Calculated properties

CrCs2O4 (Pnma) by SCAN → a 8.417 Å, lattice constant b 6.269 Å, c-axis length 11.158 Å; vs expt.: a = 8.363, b = 6.226, c = 11.135 Å (diffraction, on the paper's own axes)
YRuGa3 (Pm-3m), In substituting for Ga (10-fold site), 1 in 18 by r²SCAN → a 6.417 Å, avg. dopant–NN distance (10 neighbors) 2.887 Å, relative change in mean atomic volume 1.324 %
Mo2C (Pbcn) by PBE0 → a 4.691 Å, lattice constant b 5.998 Å, c-axis length 5.186 Å; vs expt.: a = 4.737, b = 6.032, c = 5.202 Å (powder XRD, on the paper's own axes)
hexagonal BaSe3Ti, ε_[0001] = +2%, uniaxial by r²SCAN → a 7.062 Å, c-axis length 6.176 Å, D_calc 5.256 g cm⁻³, average nearest-neighbor distance 2.759 Å, min. Ba–1NN distance 3.531 Å, longest Ba–X distance (X = first-shell neighbor) 3.694 Å; vs expt.: unstrained BaSe3Ti (2H-BaNiO3 type, P63/mmc): a = 7.054, c = 6.033 Å